[r2SCAN+D3(BJ)-ATM] Mg2SiO4 in P-3m1, +2% biaxial strain in the (0001) plane (remark: without LO-TO splitting): highest Γ-point phonon frequency = 983 cm⁻¹; vs measured: unstrained Mg2SiO4 (Fd-3m): highest zone-centre phonon 834 cm⁻¹ (Raman)